{"formula": "Hf2N2S", "sg": "Immm", "case": "-3.6% [010] uniaxial strain, lateral dimensions fixed", "xc": "HSE06", "calculated energy band gap [eV]": 3.05}
{"formula": "β-SbO2", "sg": "C2/c", "observed": "SbO2 (Pna21): band gap = 3.26 eV (powder, UV-vis absorption at room temperature)", "xc": "r²SCAN+SOC", "calculated energy band gap [eV]": 2.81}
{"formula": "Ba2Zn3As2O2", "sg": "I4/mmm", "xc": "HSE06", "calculated energy band gap [eV]": 1.07}
{"formula": "MoHf5N6", "sg": "C2/m", "xc": "r²SCAN", "calculated energy band gap [eV]": 0.00}
{"formula": "PbIn3Ni4Zr4Li3", "sg": "R3m", "xc": "HSE06", "calculated energy band gap [eV]": 0.63}
{"formula": "CaNi3In2", "sg": "P6/mmm", "xc": "revTPSS", "calculated energy band gap [eV]": 0.00}
{"formula": "Pt2Gd2O7 pyrochlore", "xc": "BEEF-vdW", "calculated energy band gap [eV]": 1.26}
{"formula": "YCsTe2", "sg": "R3m", "xc": "HSE06", "calculated energy band gap [eV]": 2.12}